Computed values

With r²SCAN+rVV10, we obtain for Fe4Te3Se (P1, triclinic) a dE_g/dP of -25.2 meV/GPa, a calculated volumetric deformation potential of the energy gap of 0.54 eV, a calculated change in the smallest direct energy gap per unit volumetric strain of 0.77 eV, a logarithmic volume derivative of the magnetic moment of 0.24 and a B of 21.3 GPa.

With r²SCAN, we obtain for AgMg2AlS4 (I-42m, tetragonal) a dE_g/dP of 64.3 meV/GPa, a calculated volumetric deformation potential of the energy gap of -4.12 eV, a calculated change in the smallest direct energy gap per unit volumetric strain of -4.06 eV and a B of 64.1 GPa.

With r²SCAN+rVV10, we obtain for C6H2K2N2O4 (Pnma) a dE_g/dP of -12.4 meV/GPa, a calculated volumetric deformation potential of the energy gap of 0.35 eV, a calculated change in the smallest direct energy gap per unit volumetric strain of 0.35 eV and a B of 28.0 GPa.

Calculations on Tb2O3 (C2/m, monoclinic) with r²SCAN (remark: 4f levels left out) yield a dE_g/dP of 14.6 meV/GPa, a calculated volumetric deformation potential of the energy gap of -2.24 eV, a calculated change in the smallest direct energy gap per unit volumetric strain of -1.93 eV and a B of 153 GPa. When it is measured, the bulk modulus is 133 GPa (powder, synchrotron XRD).

Calculations on CaNb3O6 (Immm, orthorhombic) with r²SCAN yield a dE_g/dP of -3.1 meV/GPa, a calculated volumetric deformation potential of the energy gap of 0.57 eV, a calculated change in the smallest direct energy gap per unit volumetric strain of -1.33 eV, a logarithmic volume derivative of the magnetic moment of 1.59 and a B of 182 GPa.

Calculations on CsGaSe2-mC64 (C2/c) with r²SCAN+rVV10 yield a dE_g/dP of 125 meV/GPa, a calculated volumetric deformation potential of the energy gap of -3.47 eV, a calculated change in the smallest direct energy gap per unit volumetric strain of -3.47 eV and a B of 27.8 GPa.

Calculations on cubic ZnS with r²SCAN yield a dE_g/dP of 58.7 meV/GPa, a calculated volumetric deformation potential of the energy gap of -4.61 eV, a calculated change in the smallest direct energy gap per unit volumetric strain of -4.61 eV and a B of 78.6 GPa. Experiment gives it a pressure slope of the gap of 67.2 meV/GPa (zinc-blende, 298 K, direct gap, linear coefficient of quadratic fit, optical absorption) and a bulk modulus of 77.1 GPa (cubic).

With r²SCAN+rVV10, we obtain for PdGeS3 (C2/m, monoclinic) a dE_g/dP of -99.9 meV/GPa, a calculated volumetric deformation potential of the energy gap of 2.32 eV, a calculated change in the smallest direct energy gap per unit volumetric strain of 2.17 eV and a B of 23.2 GPa.

With r²SCAN, we obtain for hexagonal Tb(OH)3 (P6_3/m, hexagonal) (remark: 4f levels left out) a dE_g/dP of 33.1 meV/GPa, a calculated volumetric deformation potential of the energy gap of -2.72 eV, a calculated change in the smallest direct energy gap per unit volumetric strain of -2.72 eV and a B of 82.0 GPa.

Calculations on CuAu-ordered Ga2SbAs (P-4m2) with r²SCAN+rVV10 yield a dE_g/dP of 71.5 meV/GPa, a calculated volumetric deformation potential of the energy gap of -4.57 eV, a calculated change in the smallest direct energy gap per unit volumetric strain of -4.57 eV and a B of 63.8 GPa.

Calculations on Ag2HgSiS4 (I-42m, tetragonal) with r²SCAN yield a dE_g/dP of 43.9 meV/GPa, a calculated volumetric deformation potential of the energy gap of -2.77 eV, a calculated change in the smallest direct energy gap per unit volumetric strain of -2.40 eV and a B of 63.0 GPa.

With r²SCAN+U, we obtain for II-Ni4Nb2O9 a dE_g/dP of 5.7 meV/GPa, a calculated volumetric deformation potential of the energy gap of -1.03 eV, a calculated change in the smallest direct energy gap per unit volumetric strain of -0.37 eV, a logarithmic volume derivative of the magnetic moment of 0.09 and a B of 180 GPa.

Calculations on KAsOF4 (P2_1/c, monoclinic) with r²SCAN yield a dE_g/dP of -7.6 meV/GPa, a calculated volumetric deformation potential of the energy gap of 0.12 eV, a calculated change in the smallest direct energy gap per unit volumetric strain of -0.97 eV and a B of 16.4 GPa.

Calculations on K3BiSe3 (P2_13, cubic) with r²SCAN+rVV10 yield a dE_g/dP of -18.1 meV/GPa, a calculated volumetric deformation potential of the energy gap of 0.30 eV, a calculated change in the smallest direct energy gap per unit volumetric strain of 0.26 eV and a B of 16.7 GPa.

With r²SCAN+U, we obtain for MgFeSi2O6 (C2/c, monoclinic) a dE_g/dP of -7.5 meV/GPa, a calculated volumetric deformation potential of the energy gap of 0.90 eV, a calculated change in the smallest direct energy gap per unit volumetric strain of 0.86 eV, a logarithmic volume derivative of the magnetic moment of 0.01 and a B of 120 GPa.

Calculations on La3Al2CrO9 (P-3m1, trigonal) with r²SCAN+U yield a dE_g/dP of -9.9 meV/GPa, a calculated volumetric deformation potential of the energy gap of 2.07 eV, a calculated change in the smallest direct energy gap per unit volumetric strain of 1.80 eV, a logarithmic volume derivative of the magnetic moment of 0.13 and a B of 209 GPa.